Calculated properties

cubic sodium wolframate | r2SCAN meta-GGA | lattice constant a 9.089 Å [experiment: a = 9.13 Å (298 K, time-of-flight neutron powder diffraction)]
Au5Zn4Ga [P4/mmm, no. 123] | r2SCAN meta-GGA | interband ε2 at 3 eV 8.5 | interband ε2 at 5 eV 3.4
BaZnF4(010) with an AlF3(11-20) overlayer | r2SCAN+rVV10 | work of separation W_sep 0.916 J/m2 | minimum atom–atom distance between film and substrate 1.89 Å | potential step due to the interface dipole 4.63 eV
In5GaP6 [P-4m2, no. 115] | B3PW91 | calculated direct band gap 1.795 eV
LaRh3Ga2 [P6/mmm, no. 191], Ca substitutional on La, 1 in 6 | r2SCAN+SOC | near-Fermi-level density of states (DOS, window half-width ≈ 0.4 eV) 0.486 states/eV per atom
Cs2YGaI6 [Fm-3m, no. 225] | r2SCAN+SOC | energy separation of the spin-split valence bands 0.00 meV | k-linear spin-splitting coefficient of the valence band 0.00 eV Å | conduction-electron spin splitting 0.00 meV | spin-splitting parameter α of the conduction band 0.00 eV Å
C8H4O4Sn [C2, no. 5] | r2SCAN+rVV10 | elastic stiffness constant C44 10.4 GPa | elastic stiffness constant C55 8.4 GPa | elastic stiffness constant C66 8.3 GPa | elastic stiffness constant C15 4.1 GPa | elastic stiffness constant C25 -0.6 GPa | elastic stiffness constant C35 -0.2 GPa
Cu2CdSiSe2S2 [Fmm2, no. 42] | r2SCAN meta-GGA | largest component of the Pockels tensor 2.96 pm/V | largest EO figure of merit n³r 62.9 pm/V | max. EO figure of merit n³r/εr (εr parallel to the field) 6.06 pm/V
La6Sb2Te3Se [C2/m, no. 12] | HSE06 hybrid DFT | calculated fundamental gap including spin–orbit effects 0.00 eV
SrTiO3(100) with a NaMgAs(101) overlayer, coincidence cell 2 | r2SCAN+rVV10 | work of separation W_sep 1.34 J/m2 | minimum atom–atom distance between film and substrate 2.10 Å | potential step due to the interface dipole -0.778 eV
Ba2Mn(PO4)2 [P21/c, no. 14] | r2SCAN+U | antiferromagnetic ordering temperature 4.9 K | magnetic ordering temperature in the mean-field approximation 10 K | paramagnetic Curie–Weiss temperature -13 K | width of the magnon spectrum 1.2 meV | maximum spin-wave velocity 0.74 km s⁻¹ | minimum spin-wave velocity 0.25 km s⁻¹
P-6m2 GaSe(0001) on I4/mmm Sr3Ti2O7(001) | r2SCAN+rVV10 with HSE06 band edges | VBO (GaSe − Sr3Ti2O7) -0.33 eV | CBO (GaSe − Sr3Ti2O7) -2.00 eV
Li2Se(110) covered by Zr3Te(101) | r2SCAN+rVV10 with HSE06 band edges (remark: this method failed a lab check: a barrier's change between two metals on one substrate) | Schottky barrier Φn 0.87 eV | Schottky barrier Φp 2.81 eV
NaInS2 [R-3m] | HSE06 hybrid DFT | calculated Eg (direct) 3.02 eV
Pd3Bi2Se2 [I213, no. 199] | r2SCAN meta-GGA | E_form -0.37 eV per atom
Ti3Cr2C2N3 [I4mm], at 12 GPa | r2SCAN meta-GGA | net magnetization 0.50 μB/atom
yttrium iron garnet (Y3Fe5O12) [Ia-3d, no. 230] | r2SCAN+U and HSE06 | total (electronic + ionic) dielectric constant 15.9 [experiment: static permittivity = 15.4 (garnet, 298 K, at 10 GHz, commercial ceramic, slight porosity)]
SrLaCuAlO5 [Pbcm, no. 57] | HSE06 hybrid DFT | maximum magnitude of the atomic-sphere moment μ(Cu) 0.67 μ_B
tetragonal potassium metaniobate | G0W0+BSE | EB of the lowest-lying direct exciton 0.530 eV | energy of the first bright exciton 3.348 eV | 589 nm refractive index with excitonic contributions included 2.413 [experiment: KNbO3 (Amm2): refractive index = 2.2912 (single crystal, at 600 nm)]
I41/amd YSi2(001) on Pm-3n Mo3Si(100) | r2SCAN+rVV10 | work of separation W_sep 3.82 J/m2 | minimum atom–atom distance between film and substrate 2.36 Å | contact potential difference Φ(YSi2) − Φ(Mo3Si) 0.45 eV
ilmenite-type manganese metatitanate | DFT-LDA | E_form -2.61 eV per atom [experiment: formation enthalpy = -1358.6 kJ/mol (pyrophanite, 298.15 K)]
Rb2LaUSe4 [P2/m, no. 10] | r2SCAN+rVV10 | number of electrons in occupied 5f states per U atom 3.2 | centroid of the occupied U 5f PDOS (E_VBM = 0) -0.28 eV | number of electrons in occupied 4p states per Se atom 4.8 | centroid of the occupied Se 4p PDOS (E_VBM = 0) -3.21 eV
alpha-zinc pyrovanadate | r2SCAN meta-GGA | average on-site force constant of Zn 154 N/m | average on-site force constant of V 770 N/m | average on-site force constant of O 250 N/m
K4La3PaS8 [R-3m, no. 166] | r2SCAN+rVV10 | calculated fundamental gap including spin–orbit effects 0.00 eV
theta-aluminum(III) oxide, Mg-H pair (Mg_Al–H_i) | r2SCAN meta-GGA | metastable (0/-) defect level above the top of the valence band 5.08 eV | metastable (-/2-) defect level above the top of the valence band 3.11 eV
NaAgO2 [C2/c, no. 15] | DFT (PBEsol) | frequency of the lowest Γ-point optical mode (negative values denote imaginary frequencies) 109.8 1/cm | mean electronic dielectric constant ε∞ 4.755 | static refractive index n(0) averaged over directions 2.180
Pb2TeI2 [R-3m] | rVV10 | E_form -0.75 eV per atom
Ca3IrCu [Pmmn, no. 59] | r2SCAN meta-GGA | average volume of calcium atoms by Bader partitioning 16.2 Å^3 | average volume of iridium atoms by Bader partitioning 40.7 Å^3 | average volume of copper atoms by Bader partitioning 35.7 Å^3
AlB2-type niobium diboride [P6/mmm, no. 191], +1.6% biaxial strain in the (10-10) plane, other dimensions held | r2SCAN meta-GGA | frequency of the lowest Γ-point optical mode (negative values denote imaginary frequencies) 387.6 1/cm
CdInAsS [R3m, no. 160] | HSE06+D3 | E_form -0.49 eV per atom
Hg2P2O7·2H2O [P-1, no. 2], hole-type charge carriers | HSE06+SOC (remark: The holes are so heavy that they may hop rather than move in bands, which the calculation assumes) | 600 K Seebeck coefficient when doped to 1e+18 carriers per cubic centimeter 770 μV K⁻¹ | 600 K Seebeck coefficient when doped to 1e+19 carriers per cubic centimeter 571 μV K⁻¹ | 600 K Seebeck coefficient when doped to 1e+20 carriers per cubic centimeter 372 μV K⁻¹ | 600 K Seebeck coefficient when doped to 1e+21 carriers per cubic centimeter 167 μV K⁻¹
D024 ZrPd3 [P63/mmc] | vdW-DF-cx | E_form -0.87 eV per atom [experiment: formation enthalpy = -337.6 kJ/mol (powder, direct synthesis calorimetry)]